First-principles data

| compound | space group | system | functional | remark | result | lab value |
|---|---|---|---|---|---|---|
| LiHfCo2H6 | Fm-3m | - | DFT-r2SCAN | - | theoretical density 7.42 g/cm3; cohesive energy per atom 3.41 eV per atom; D(EF) 0.19 per eV per atom | - |
| Rb3CrF6 | Fm-3m | - | r2SCAN+U | - | site magnetic moment (max.) 2.41 Bohr magnetons; μ_0M_s 0.19 T; magnetic energy difference ΔE = E_other − EFM (lowest-energy other order) 0.0 meV per magnetic atom | - |
| TiCu2Ga | Fm-3m | - | DFT-PBEsol | - | theoretical density 7.755 g/cm3; mean NN distance 2.572 Å; unit cell dimension a 5.940 Å; Ga-site bond length averaged over the 8 nearest neighbours 2.572 Å | - |
| rhombohedral Li2SrCaH6 | R32 | - | DFT-HSE06 | - | calculated band gap 3.01 eV | - |
| K2SrCdSb2 | Pmc21 | - | r2SCAN+rVV10 | - | average volume per atom 33.1 Å3/atom | - |
| tetragonal Li2HgSiO4 | I-42m | - | DFT-r2SCAN | - | calculated band gap 1.70 eV | - |
| orthorhombic NaIO2F2 | Cmcm | - | DFT-r2SCAN | - | magnetic moment 0.00 μ_B/atom | - |
| orthorhombic Ag4Al2Si3O10 | Pmm2 | - | DFT-r2SCAN | - | calculated band gap 3.15 eV | - |
| Al3NP2 | P3m1 | - | PBEsol+D3(BJ) | - | average volume per atom 16.6 Å3/atom | - |
| tetragonal AcInSi(1 0 5) | I41md | - | DFT-r2SCAN | - | γ_surf 0.76 J m-2 | - |
| hexagonal MgSnF4 | P63mc | - | DFT-PBE | - | magnetic moment 0.00 μ_B/atom | - |
| monoclinic MgSn3O4 | Cm | - | PBE+D3 | - | calculated direct band gap 1.353 eV | - |
| L21 ScPd2Al | - | - | DFT-PBEsol | - | theoretical density 7.540 g/cm3; mean NN distance 2.731 Å; unit cell dimension a 6.307 Å; Sc-site bond length averaged over the 8 nearest neighbours 2.731 Å | - |
| orthorhombic LiCuSi | Fmmm | - | DFT-r2SCAN | - | magnetic moment 0.00 μ_B/atom | - |
| tetragonal Ti2NbCN2 | I4mm | on the lattice of Ti2VCN2 | DFT-r2SCAN | - | average DOS within approximately ±0.2 eV of the Fermi level 0.285 states/eV per atom; direction-averaged Drude plasma frequency 7.309 eV; ωp (basal plane) 8.392 eV; c-axis Drude plasma frequency 4.406 eV; (ρλ)_avg over directions 7.606 10⁻¹⁶ Ω m²; bulk resistivity × MFP, basal plane 5.964 10⁻¹⁶ Ω m² | - |
| LiOH | R3m | - | r2SCAN+D4 | - | theoretical density 1.76 g/cm3; E_compound − E_competing phases 56 meV per atom | LiOH (P4/nmm): density 1.45 g/cm³ (298 K) |
| trigonal LaAlSiTe | P-3m1 | - | r2SCAN+rVV10 | - | average volume per atom 28.6 Å3/atom | - |
| Sc4Ni3Be3Si2 | Amm2 | - | DFT-PBE | - | compression modulus 123 GPa | - |
| calcium ferrite (CaFe2O4) | - | - | DFT-r2SCAN | - | magnetic moment 0.00 μ_B/atom | - |
| antiperovskite FeNi3N | - | - | DFT-r2SCAN | - | magnetic moment 0.86 μ_B/atom | (Fe0.25Ni0.75)4N (alloy, γ' perovskite-type, Pm-3m): saturation moment per atom 0.678 μB (powder, 80 K, vibrating sample magnetometer) |
| Tl2NiMnCl6 | P4/mmm | double counting: following, kelvin: 600 | PBEsol+DMFT at 600 K, paramagnetic | - | max. long-lived local moment mz (DMFT, PM phase) 4.8 Bohr magnetons; largest instantaneous local magnetic moment along one axis from DMFT 4.84 Bohr magnetons | - |
| rhombohedral In2Ga2P3As | R3m | neutral In on the As site, 32-atom cell | DFT-r2SCAN | - | calculated energy gap between occupied and unoccupied states 0.000 eV | - |
| rhombohedral NaYSe2 | R-3m | -1.6% biaxial strain in the (0001) plane | DFT-PBEsol | - | elastic constant C33 63.69 GPa; elastic constant C44 24.47 GPa; strain energy per atom 4.206 meV per atom; average of the two in-plane principal stresses (tension taken as positive) -1.656 GPa; Hill-averaged Poisson ratio 0.247; longitudinal sound velocity vl (polycrystalline) 4.231 km/s | - |
| rhombohedral Cu3ZnAsO8 | R3m | - | DFT-r2SCAN | - | theoretical density 5.48 g/cm3; E_compound − E_competing phases 73 meV per atom; cohesive energy per atom 3.91 eV per atom | - |
| skutterudite Sn3Ir2Te3 | - | - | r2SCAN+rVV10 | - | theoretical density 9.08 g/cm3; E_compound − E_competing phases -74 meV per atom; cohesive energy per atom 4.59 eV per atom | - |
| rhombohedral CsNa2FeF6 | R-3 | - | r2SCAN+U | - | theoretical density 3.53 g/cm3; E_compound − E_competing phases 56 meV per atom | - |
| α-CsCl | Pm-3m | at 3 GPa | DFT-PBEsol | - | compression modulus 34 GPa | CsCl (Pm-3m) at ambient pressure: bulk modulus 18.01 GPa |
| AsPSe3 | R3 | - | DFT-r2SCAN | - | theoretical density 4.50 g/cm3; E_compound − E_competing phases 93 meV per atom; cohesive energy per atom 2.79 eV per atom | - |
| rhombohedral ScAlCO | R-3m | - | DFT-HSE06 | - | calculated band gap 1.18 eV | - |
| hexagonal cupric oxide | P6222 | - | DFT-PBE | - | average volume per atom 10.2 Å3/atom | CuO (C2/c): volume 10.13 Å³/atom (diffraction) |
| triclinic RbCuMnF6 | P-1 | - | r2SCAN+U | the magnetic order is undecided | site magnetic moment (max.) 4.25 Bohr magnetons; μ_0M_s 0.26 T; magnetic energy difference ΔE = E_other − EFM (lowest-energy other order) -9 meV per magnetic atom | - |
| orthorhombic BaLa3PS4 | Cmc21 | - | DFT-PBE | - | magnetic moment 0.00 μ_B/atom | - |